Simulation summary

Within r²SCAN, Er5Si3 (space group P63/mcm) is found to have a volume per atom of 23.5 A^3/atom.

Within r²SCAN, RuZn3 (space group I4/mmm) (ISPIN = 1) is found to have a volume per atom of 13.4 A^3/atom. As measured, RuZn3 (I4/mmm) has a volume of 13.80 Å³/atom (293 K, diffraction).

AlPdTi (space group P63/mmc) (-1% (0001) biaxial strain) was studied in EAM (force field), where its volume per atom equals 16.8 A^3/atom.

Within r2SCAN+rVV10, Li2CaGeCl6 (space group C2/c) is found to have a volume per atom of 24.3 A^3/atom.